RbYOTe in Pmm2, no. 25, -2.25% isotropic strain within the (001) plane | PET-OMat-S+D3(BJ) (machine-learned potential) | strain-induced change in total energy 5.385 meV/atom | average in-plane stress (tensile positive) -1.151 GPa
InBPSb in R3m, no. 160, +3% isotropic strain within the (0001) plane | r²SCAN+rVV10 | directional harmonic mean hole mass ⟨1/mh*⟩⁻¹ 0.132 m_e | strain-induced change in total energy 19.58 meV/atom | average in-plane stress (tensile positive) 4.629 GPa
Li2CuPb in F-43m | DFT (r2SCAN) | theoretical density 7.24 g/cm³ | energy above the convex hull of competing phases 44 meV/atom | energy of cohesion 2.70 eV/atom | density of states at the Fermi energy 0.25 per eV per atom
CuBe2BS4 in Pmn21, no. 31, temperature: 300, carriers: holes, doping: 19 | DFT (r2SCAN) | ε_inf specified in the AMSET settings 6.1 | static dielectric constant εs (AMSET input) 7.8 | effective polar optical phonon energy ħω_po 74 meV | longitudinal elastic stiffness given to AMSET 200 GPa
MoBi2 in I4/mcm | DFT (r2SCAN) | theoretical density 12.01 g/cm³ | energy above the convex hull of competing phases 429 meV/atom | energy of cohesion 2.97 eV/atom | density of states at the Fermi energy 0.72 per eV per atom
Li2Pd3Ag in P-3m1, no. 164 | DFT (r2SCAN) | formation enthalpy -0.3 eV/atom
KReO4(CO2) in I-4, element: O | r²SCAN, with a core hole | average O 1s binding energy (core-hole method) 529.88 eV | ΔEB of O 1s (max − min over sites) 3.67 eV
B2 RuGa, at a pressure of 6 GPa | DFT (PBEsol) | cell volume per atom 13 Å3/atom [experiment: RuGa (Pm-3m) at ambient pressure: volume 13.64 Å³/atom (diffraction)]
Sn2GeSiO8 in Pm, no. 6 | DFT (r2SCAN) | theoretical E_gap 2.4 eV
Cs2CuAs in Cmcm, no. 63 | hybrid DFT (HSE06) | theoretical smallest direct gap 1.70 eV | theoretical density 4.70 g/cm³ | energy above the convex hull of competing phases -21 meV/atom
AlB2-type magnesium diboride | DFT (PBE) | density of states within about 0.2 eV of the Fermi energy 0.234 states/eV per atom | Fermi velocity averaged over the Fermi surface 8.386 10⁵ m/s
YGa in Pm-3m, no. 221, (1 1 0)-oriented surface | DFT (r2SCAN) | work function Φ 3.3 eV
LiMg6GaO8 in P4/mmm | DFT (PBE) | static εr 16
hexagonal WC in P-6m2, at 2.5 GPa | DFT (r2SCAN) | density of states within about 0.2 eV of the Fermi energy 0.131 states/eV per atom | intraband plasma frequency ωp (isotropic average) 3.146 eV | in-plane Drude plasma frequency 3.172 eV | bare c-axis plasma frequency ωp,c 3.095 eV | product of resistivity and electron mean free path, averaged over directions 28.02 10⁻¹⁶ Ω m² | product of resistivity and electron mean free path in the ab plane 26.53 10⁻¹⁶ Ω m²
rutile iridium(IV) oxide, (0 0 1)-oriented surface, 7.9 Å thin film | SevenNet-0 (machine-learned potential) | E_surf 1.7 J m⁻²
PbHgSe2 in P-4m2, no. 115 | MS2 | formation enthalpy -0.2 eV/atom
NaVCl3 in Pnma, no. 62, transition: Néel | r²SCAN+rVV10 fit to orders, Monte Carlo | T_N (fit to magnetic configurations) 12 K
AlSb grown at 800 °C (anion share 0.5) with Zn at a doping level of 10^19 cm⁻³ | HSE (33% exact exchange) with PBEsol spin-orbit shift | thermal ionisation energy of the acceptor 0.0337 eV
MnPtO4 in I41md, no. 109 | DFT (PBEsol) | theoretical density 8.76 g/cm³ | density of states at the Fermi energy 0.41 per eV per atom
EuRhSn2 in Cmcm | DFT (r2SCAN) | theoretical density 8.80 g/cm³ | energy above the convex hull of competing phases -25 meV/atom | energy of cohesion 4.26 eV/atom | density of states at the Fermi energy 0.59 per eV per atom
Heusler NbRu2Al | DFT (PBEsol) (remark: without LO-TO splitting) | ω_max(Γ) 308 cm^-1
MnCo4Ga3 in Im-3m | DFT (PBE) | theoretical density 8.75 g/cm³ | energy above the convex hull of competing phases 13 meV/atom | energy of cohesion 4.21 eV/atom | density of states at the Fermi energy 0.64 per eV per atom
rocksalt cadmium monosulfide, (0 0 1)-oriented surface, 8.1 Å thin film | PBE+SOC | theoretical E_gap 0.0 eV [experiment: bulk CdS (P63mc): band gap 2.42 eV (bulk)]
LaPd2Ge2 in I4/mmm, no. 139, (1 0 0)-oriented surface, 6.5 Å thin film | DFT (PBE) | density of states within about 0.2 eV of the Fermi energy 0.880 states/eV per atom
B3AlN4 in P3m1, no. 156, (11-20)-oriented surface, 4.0 Å thin film | HSE06@PBE | theoretical smallest valence-to-conduction band gap at the same k-point 3.071 eV
SiSbAsO7 in P63, no. 173, +1.6% isotropic strain within the (11-20) plane | DFT (PBE) | theoretical E_gap 1.9 eV
NaLiTe in P4/nmm | hybrid DFT (HSE06) | theoretical smallest direct gap 3.20 eV
BaSrTa2O6 in Amm2, no. 38 | DFT (r2SCAN) | density of states within about 0.2 eV of the Fermi energy 0.234 states/eV per atom
TiMoN2 in Imm2, no. 44 | r²SCAN+rVV10 | cell volume per atom 10 Å3/atom
Li5CdO3 in P2/c | hybrid DFT (HSE06) | theoretical E_gap 1.8 eV
CsPbI3 (caesium lead triiodide) in R-3, no. 148 | r²SCAN+rVV10 | cell volume per atom 50 Å3/atom [experiment: CsPbI3 (Pnma): volume 47.46 Å³/atom (295 K, diffraction)]
La4ZrSi2O12 in R-3, no. 148, -0.8% isotropic strain within the (0001) plane | SevenNet-l3i5+D3(BJ) (machine-learned potential) | cell volume per atom 12 Å3/atom